Simulation summary

Q: What does r2SCAN+rVV10 give for CsErZnTe3 (space group Cmcm) (absolute temperature 300 K)?
A: The phonon thermal conductivity in the a direction inside one 100 nm grain is 1.5 W m⁻¹ K⁻¹, the κ_L along b in a single 100 nm grain is 0.38 W m⁻¹ K⁻¹ and the grain-interior phonon thermal conductivity parallel to c at 100 nm grain size is 0.97 W m⁻¹ K⁻¹.

Q: What does r²SCAN give for V2Co3Ir3 (space group Pmmm)?
A: The resistivity–mean free path product along the worst axis is 26.3 ×10⁻¹⁶ Ω m².

Task: estimate the r2SCAN+rVV10 result for C2/m NbSb2(001) on Ia-3 Lu2O3(110).
Answer: shortest nearest-neighbour distance across the interface 2.03 angstrom and interface dipole potential step ΔV 2.05 eV

Task: estimate the r²SCAN result for Ti2AgN (space group R-3m).
Answer: interband ε_2 at 0.5 eV 101, interband ε_2 at 0.75 eV 57, interband ε_2 at 1 eV 39, interband ε_2 at 1.25 eV 29, interband ε_2 at 1.5 eV 18 and interband ε_2 at 2 eV 15

Q: What does DFT-LDA give for LiVPtZn (space group F-43m) (remark: without LO-TO splitting)?
A: The highest phonon wavenumber at q = 0 (without LO–TO splitting) is 442 cm⁻¹.

Q: What does r²SCAN give for Li2RuO3 (space group C2/m)?
A: The magnetization M is 0.00 μB/atom.

Task: estimate the r²SCAN result for Ba3AgZn3 (space group C2/m).
Answer: E_f -0.19 eV atom⁻¹

Q: What does HSE give for rock-salt ZnO (space group Fm-3m) (+0.75% [001] uniaxial strain)?
A: The atomic volume is 9.8 Å³/atom.
When unstrained ZnO (P63mc) is measured, the volume is 11.90 Å³/atom (293 K, diffraction).

Q: What does r²SCAN give for HfTi2Ni2Pd2As4 (space group Pm)?
A: The elastic constant C44 is 68.6 GPa, the elastic constant C55 is 64.4 GPa, the elastic constant C66 is 72.5 GPa, the elastic constant C15 is -1.7 GPa, the elastic constant C25 is 1.5 GPa and the elastic constant C35 is -8.6 GPa.

Q: What does r2SCAN shifted to the HSE06 gap give for TlRuTeO6 (space group P312)?
A: The RI at 589 nm (polarization ⊥ c) is 2.72 and the refractive index for 589 nm light polarised parallel to the c-axis is 2.83.

Task: estimate the r2SCAN and r2SCAN+rVV10 result for BaP (space group P-62m).
Answer: max. EO coefficient r_ij 0.27 pm/V, largest product of the cubed refractive index and the Pockels coefficient 4.43 pm/V and largest n³r divided by the dielectric constant along the field 0.40 pm/V

Task: estimate the r²SCAN result for Ba4Pd4Ga (space group P4_2/n).
Answer: occupation n_4p per Ga atom 2.5 and E_F-referenced center of mass of the occupied Ga 4p partial DOS -2.36 eV

Q: What does r²SCAN give for Ta5Sb (space group Cmmm)?
A: The interband ε_2 at 0.5 eV is 55, the interband ε_2 at 0.75 eV is 45, the interband ε_2 at 1 eV is 39, the interband ε_2 at 1.25 eV is 35, the interband ε_2 at 1.5 eV is 34 and the interband ε_2 at 2 eV is 25.

Task: estimate the HSE result for a pair made of P incorporated on the Ge sublattice and F at an interstitial site in zinc-blende Si0.5Ge0.5 (ordered alloy structure) (remark: F_i(+1) can rearrange into a lower defect; F_i can rearrange into a lower defect).
Answer: E_b (Fermi level at the valence band maximum, > 0 is attractive) -0.13 eV

Task: estimate the r2SCAN + spin-orbit coupling result for Ba2AgSbO6 (space group I4/m) (remark: The undoped crystal's own electrons and holes change the coefficient by 10 μV/K or more up to 10¹⁸ per cm³ at 600 K and up to 10²⁰ at 900 K, and the second set's often at heavier doping and lower temperature too. Those values, of which some even have their sign reversed, hang on the gap, and on giving electrons and holes the same relaxation time. r2SCAN usually makes a gap too narrow. HSE06 gives these bands a gap of 1.86 eV).
Answer: intrinsic a-axis thermopower at 600 K -345 uV/K, intrinsic a-axis thermopower at 900 K -284 uV/K, intrinsic S_cc(600 K) 120 uV/K and intrinsic S_cc(900 K) 129 uV/K

Q: What does PBE0 give for ordered Cd0.25Zn0.75O (space group R-3m)?
A: The calculated largest energy gap near the Fermi level is 2.646 eV and the calculated ε(lowest unoccupied) − ε(highest occupied) is 2.646 eV.
Experiment gives Cd0.25Zn0.75O (alloy, P63mc) a band gap of 2.46 eV (film, near-band-edge luminescence).